Calculated properties

Crystal & Symmetry & experimental value & Method & Remark & Formation energy from the elements [eV atom⁻¹] \\
\hline
MnPdAu4Ni6 & Pmm2 & - & DFT (r2SCAN) & doubtful: it includes the strain energy of another functional's geometry & 0.08 \\
CsNaFe$_{9}$(PO$_{4}$)$_{6}$F$_{2}$ & P-1, no. 2 & - & r2SCAN+U & - & -2.24 \\
C$_{6}$H$_{16}$Cl$_{4}$MnN$_{2}$ & P2$_{1}$/m, no. 11 & - & r2SCAN+rVV10 & - & -0.45 \\
Sr$_{2}$YBiO$_{6}$ & C2/m, no. 12 & - & DFT (r2SCAN) & - & -2.66 \\
YLuNi$_{2}$In$_{4}$ & Amm2, no. 38 & - & DFT-PBEsol & - & -0.48 \\
Sc3ZnC4 & Immm & - & DFT (r2SCAN) & - & -0.45 \\
TiNiAg & I4mm, no. 107 & - & RPA@r2SCAN & - & -0.15 \\
CuCr$_{2}$O$_{5}$ & C2/c, no. 15 & - & r2SCAN+U & - & -1.65 \\
L12 PtPd$_{3}$ & - & - & hybrid DFT (HSE06) & doubtful: it includes the strain energy of another functional's geometry & -0.02 \\
CsIn$_{5}$(TeO$_{3}$)$_{4}$Br$_{8}$ & P1, no. 1 & - & r2SCAN+rVV10 & - & -1.35 \\
NiRh$_{3}$O$_{8}$ & Immm, no. 71 & - & DFT (r2SCAN) & - & -0.91 \\
hafnium monosulfide (HfS) & F-43m, no. 216 & - & hybrid DFT (HSE06) & doubtful: it includes the strain energy of another functional's geometry & -0.79 \\
SrWF$_{6}$ & C2/m, no. 12 & - & DFT-PBEsol & - & -2.82 \\
CsTbS$_{2}$ & R-3m, no. 166 & - & r2SCAN+rVV10 & - & -2.17 \\
Fe3Cu2 & P-3m1 & - & DFT-PBEsol & - & 0.56 \\
Ba9Pd6O2 & P-62m & - & DFT (r2SCAN) & - & -0.95 \\
cubic Laves phase LaNi$_{2}$ & - & LaNi2 (phase not stated): formation enthalpy -59.9 kJ/mol, or -0.207 eV/atom & DFT (r2SCAN) & - & -0.25 \\
Na$_{4}$CoO$_{4}$ & P-1, no. 2 & - & r2SCAN+U & - & -1.50 \\
Nb2RuN & P-6m2 & - & hybrid DFT (HSE06) & - & -0.47 \\
NH$_{4}$W(N$_{2}$H$_{5}$)S$_{4}$ & Pnma, no. 62 & - & r2SCAN+rVV10 & - & -0.38 \\
Ba$_{4}$PtAu & P4/mmm, no. 123 & - & DFT (r2SCAN) & - & -0.61 \\
delta-caesium lead iodide & - & formation enthalpy -538.9 kJ/mol (solution calorimetry in DMSO) & DFT (r2SCAN) & - & -1.21 \\
GaHf$_{6}$N$_{3}$ & P2$_{1}$/m, no. 11 & - & DFT (r2SCAN) & - & -1.26 \\
Co$_{3}$NiGeSi$_{3}$ & R3, no. 146 & - & hybrid DFT (HSE06) & - & -0.27 \\
HgSc4Sb4S & R3m, No. 160 & - & DFT (r2SCAN) & - & -0.61 \\
Ag$_{2}$SiSe$_{3}$ & P2$_{1}$/c, no. 14 & - & DFT (r2SCAN) & - & -0.34 \\
Cu$_{2}$ZnGeTe$_{4}$ & Ama2, no. 40 & - & DFT-PBEsol & - & -0.10 \\
Pt$_{3}$C & R-3c, no. 167 & - & r2SCAN+rVV10 & - & 0.37 \\
scheelite lutetium orthoniobate & - & - & r2SCAN+D3(BJ) & doubtful: it includes the strain energy of another functional's geometry & -3.45 \\
Ag$_{2}$Sn & I4/mmm, no. 139 & - & DFT (r2SCAN) & - & 0.08 \\
ZrNi$_{2}$Cd$_{3}$ & P6/mmm, no. 191 & - & hybrid DFT (HSE06) & doubtful: it includes the strain energy of another functional's geometry & 0.11 \\
CaZn$_{2}$ & Imma, no. 74 & formation enthalpy -22.5 kcal/mol (298 K) & vdW-DF-cx & - & -0.31 \\